Calculated properties

PBEsol+D3(BJ) gives wurtzite cadmium monosulfide a c44 of 13.95 GPa, a VRH Poisson's ratio of 0.389, a polycrystalline P-wave velocity of 4.206 km/s, a polycrystalline shear wave velocity of 1.793 km/s and a Debye characteristic temperature from elastic data of 209.4 K. In experiments on CdS (P63mc), the C44 is 15.04 GPa (hexagonal, single crystal, constant electric field), the Poisson's ratio is 0.364 (isotropic average of measured elastic constants), the longitudinal speed of sound is 4.24 km/s (wurtzite), the transverse speed of sound is 1800 m/s (hexagonal, point group 6mm, single crystal, shear mode) and the Debye temperature is 219 K (wurtzite, 0 K).
r²SCAN+rVV10 gives Pm-3m Sr3BiN(110) on Pnma GdGaO3(100) a work of separation of 1.03 J/m2, a shortest nearest-neighbour distance across the interface of 2.52 Å and an interface dipole Δ of -0.86 eV.
r2SCAN gives the (111) facet of triclinic Rb3As4OCl6F7 (#1) (remark: may be polar) a surface energy σ of 0.18 J/m2.
HSE06 + spin-orbit coupling gives mobile holes (h⁺) in orthorhombic SnHgS (#63) a thermopower at 900 K for a doping level of 1e+18 cm⁻³ of -16 μV K⁻¹, a thermopower at 900 K for a doping level of 1e+19 cm⁻³ of -15 μV K⁻¹, a thermopower at 900 K for a doping level of 1e+20 cm⁻³ of -3 μV K⁻¹ and a thermopower at 900 K for a doping level of 1e+21 cm⁻³ of 41 μV K⁻¹.
r²SCAN+rVV10 shifted to the HSE06 gap predicts that monoclinic PuBiRb2Te4 (#10) has an index of refraction at 589 nm almost perpendicular to the ab-plane of 2.73, a real part of the refractive index at 589 nm with the electric field 3° off the a axis of 3.11 and a n (E ∥ b, λ = 589 nm) of 3.40.
rVV10 gives C5H5BrClN (Pca21) (at 2 GPa) a lowest optical phonon frequency at Γ (imaginary shown as negative) of 12.38 1/cm.
r²SCAN+D4 predicts that tetragonal GaTlLi2Te4 (#82) has an average high-frequency dielectric constant of 7.736 and a long-wavelength refractive index n∞ averaged over polarisation directions of 2.781.
r2SCAN gives tetragonal RhLa2CaSr (#123) a Sr 4d projected DOS at the Fermi level (states/eV per Sr atom) of 0.70, a Ca 3d projected DOS at the Fermi level (states/eV per Ca atom) of 0.34, a La 5d projected DOS at the Fermi level (states/eV per La atom) of 0.91, a La 4f projected DOS at the Fermi level (states/eV per La atom) of 0.078 and a Rh 4d projected DOS at the Fermi level (states/eV per Rh atom) of 0.15.
r²SCAN+rVV10 predicts that Rb2TiSb2 (Ibam) has an energy above the convex hull of 3 meV/atom, a cohesive energy of 3.01 eV/atom, a crystallographic density Dx of 3.84 g/cm³ and a spin-orbit-corrected formation energy per atom of -0.575 eV/atom.
LDA gives tetragonal Pt2Nb3 (#139) (remark: doubtful: it includes the strain energy of another functional's geometry) an E_form of -0.42 eV/atom.
MS-B86bl gives rhombohedral AlIn4PSb4 (#160) a density of electronic states g(E) within roughly 0.2 eV on either side of the Fermi level of 0.036 states/eV per atom.
r2SCAN gives tetragonal Cr8Mo (#139) a Mo 4d projected DOS at the Fermi level (states/eV per Mo atom) of 0.20 and a Cr 3d projected DOS at the Fermi level (states/eV per Cr atom) of 0.11.
r²SCAN with HSE06 band edges gives a N substitutional on S in wurtz-stannite CZSiS (Wyckoff position 2a (0, 0.68, 0.34)) (remark: further charges may be stable) a PL FWHM (300 K, electron capture, initial charge 0) of 0.27 eV.
r2SCAN gives monoclinic BeCaSiO4 (#8) an effective mass of electrons at an angle of 7° to the normal of the ab plane of 0.53 mₑ, an electron effective mass along the b axis of 0.55 mₑ and an effective electron mass at 7° to the a direction of 0.60 mₑ.
r²SCAN+rVV10 predicts that trigonal InTlNaCl6 (#163) has a volume of 26.6 A^3/atom.
r²SCAN with HSE06 band edges predicts that an As substitutional on Ge in zinc-blende Ge0.5Si0.5 (in the growth regime where the defect forms most readily) (remark: further charges may be stable) has an E_f(q = +1, EF = E_VBM) of 0.07 eV.
PBEsol predicts that rhombohedral NiCuS2 (#160) has a volume of 14.6 A^3/atom.
r2SCAN gives monoclinic Cd5ZnMgTe7 (#8) (pressure: 2 GPa) a volume of 32.5 A^3/atom.
r2SCAN predicts that cubic LaSrLiTeO6 (#216) has a volume of 12.2 A^3/atom.
r2SCAN predicts that orthorhombic Al3La2Ge (#25) has an average Bader volume per La atom of 24.7 Å3, an average Bader volume per Al atom of 21.8 Å3 and an average Bader volume per Ge atom of 33.0 Å3.
r²SCAN+rVV10 gives monoclinic PuIn2YSe4 (#10) an energy offset ΔE to the next same-spin valence band of 0.17 eV.
HSE06 + spin-orbit coupling gives Sr2NbO3N (Cmcm) a ratio of a-axis electrical conductivity to relaxation time at 900 K without doping of 2.8e-07 ×10¹⁸ per Ω m s, an intrinsic b-axis conductivity per unit relaxation time (σb/τ) at T = 900 K of 0.0010 ×10¹⁸ per Ω m s and an undoped electrical conductivity over relaxation time along the c axis at 900 K of 0.0021 ×10¹⁸ per Ω m s.
HSE06 predicts that cubic BiAgSrBa (#216) ((111) in-plane biaxial strain of -1%) has a calculated minimum direct band gap of 0.567 eV, an elastic strain energy of 1.392 meV/atom and a direction-averaged in-plane stress σip (positive for tension) of -0.583 GPa.
r²SCAN+D3(BJ) predicts that a free-standing 2D crystal of rhombohedral In2ScSe4 (#166) (2-layer stack) has a cleaving energy of 0.29 J/m2.